Q: What does PET-OMat-S (machine-learned potential) give for Ga₄InN₅ (R3̄m)?
A: The minimum optical phonon frequency ω_min at the Γ point (imaginary modes negative) is 82.38 cm-1.

Q: What does DFT (PBEsol) give for hexagonal MgB₂ (-2.4% equibiaxial strain in (112̄0), other strain components zero)?
A: The minimum optical phonon frequency ω_min at the Γ point (imaginary modes negative) is 364.4 cm-1, the electron-phonon interaction constant lambda is 0.549 and the electronic MFP λ_e (T = 300 K) is 22.82 nm.
Experimentally, unstrained MgB2 (P6/mmm) has an electron–phonon coupling constant of 0.89 (polycrystal, 87.7% dense, by McMillan's formula, McMillan formula with Tc = 39 K).

Q: What does PET-OMat-S (machine-learned potential) give for TiTaRu₂ (P4/mmm)?
A: The minimum optical phonon frequency ω_min at the Γ point (imaginary modes negative) is 126.2 cm-1.

Task: estimate the DFT (PBEsol) result for TaWTiRu (F4̄3m).
Answer: minimum optical phonon frequency ω_min at the Γ point (imaginary modes negative) 159.7 cm-1, electron-phonon interaction constant lambda 0.241 and electronic MFP λ_e (T = 300 K) 14.11 nm